## epsilon-H2Ti (I4/mmm), at 3 GPa
PBEsol results
lowest optical phonon at the zone centre (negative if imaginary): 1174 cm⁻¹
mean linear thermal expansion coefficient at 300 K: 4.926 10⁻⁶/K
mean Grüneisen parameter at 300 K: 1.078
heat capacity at constant pressure at 300 K: 27.231 J/(mol K)
entropy at 298.15 K: 26.451 J/(mol K)
experiment: H2Ti (Fm-3m) at ambient pressure: linear thermal expansion coefficient 12.53 10⁻⁶/K (powder, 303 to 673 K, in-situ EXAFS); H2Ti (I4/mmm) at ambient pressure: heat capacity 30.3 J/(mol K) (298.15 K), standard entropy 29.7 J/(mol K) (298.15 K)

## NaS2Y (R-3m)
PET-OMAD-S (machine-learned potential) results
lowest optical phonon at the zone centre (negative if imaginary): 125.5 cm⁻¹
mean linear thermal expansion coefficient at 300 K: 23.99 10⁻⁶/K
thermal expansion coefficient across the c axis at 300 K: 10.04 10⁻⁶/K
thermal expansion coefficient along the c axis at 300 K: 51.89 10⁻⁶/K
mean Grüneisen parameter at 300 K: 1.966
heat capacity at constant pressure at 300 K: 96.96 J/(mol K)